First-principles data

stishovite (silicon(IV) oxide), +2% uniaxial deformation along [110], cell otherwise fixed; GW (G0W0 from PBE); theoretical direct band gap: 7.914 eV; vs measured: unstrained SiO2 (P42/mnm): optical gap = 8.75 eV (single crystal, 290 K, optical absorption threshold)
CuAu-I Ga0.5Al0.5As; GW (G0W0 from PBE); theoretical direct band gap: 1.904 eV
CaCdAsI [Pmm2], +3% uniaxial strain along [001]; DFT (PBEsol); theoretical direct band gap: 1.326 eV
BiNaSe2 [R-3m, #166], keeping the NaInSe2 lattice; DFT (PBEsol); theoretical direct band gap: 1.329 eV
brucite MgH2O2 [P-3m1]; GW (G0W0 from PBE); theoretical direct band gap: 7.616 eV
TlBiS2 (thallium bismuth disulfide) [R-3m, #166]; HSE06@PBE; theoretical direct band gap: 0.604 eV; vs measured: band gap = 0.4 eV
ZnO (zinc monoxide) [F-43m, #216], -1% uniaxial deformation along [001]; PBE0@PBE; theoretical direct band gap: 3.155 eV; vs measured: unstrained ZnO (zinc blende, F-43m): band gap = 3.27 eV
GaAlO3 [R3c]; HSE06@PBE; theoretical direct band gap: 6.077 eV; vs measured: GaAlO3 (alloy, R-3c): band gap = 6.45 eV (film, XPS energy-loss onset)
2H-aluminium nitride, +2% uniaxial deformation along [11-20]; mBJ; theoretical direct band gap: 5.187 eV; vs measured: unstrained AlN (2H, P63mc): band gap = 6.2 eV (direct)
YGaN2 [P-4m2], at 5 GPa; GW (G0W0 from LDA); theoretical direct band gap: 2.792 eV
cubic diamond (carbon), -0.8% uniaxial deformation along [001]; GFN1-xTB (tight binding); theoretical direct band gap: 5.842 eV; vs measured: unstrained C (diamond, Fd-3m): smallest direct gap = 7.12 eV (single crystal, 133 K, reflectance)
fluorite calcium difluoride(111) surface, d_slab = 9.6 Å; HSE06@PBE; theoretical direct band gap: 8.861 eV; vs measured: bulk CaF2 (Fm-3m): smallest direct gap = 12.1 eV (far-UV reflectance)
CaMg2PBi [P3m1, #156], (11-20) biaxial strain, ε = +1.2%; PBE0@PBE; theoretical direct band gap: 1.753 eV
paraelectric lithium metaniobate, at a pressure of 5 GPa; DFT (PBE); theoretical direct band gap: 2.677 eV; vs measured: LiNbO3 (R3c) at ambient pressure: smallest direct gap = 3.8 eV (single crystal, optical absorption)
hexagonal LiO [P63/mmc], +1.5% biaxial strain in the (11-20) plane; HSE06@PBE; theoretical direct band gap: 4.332 eV; vs measured: unstrained LiO (P63/mmc): optical gap = 3.0 eV (powder, 295 K, UV/Vis diffuse reflectance)
Hg3S2Se [C2], +2% biaxial strain in the (001) plane; HSE06@PBE; theoretical direct band gap: 1.709 eV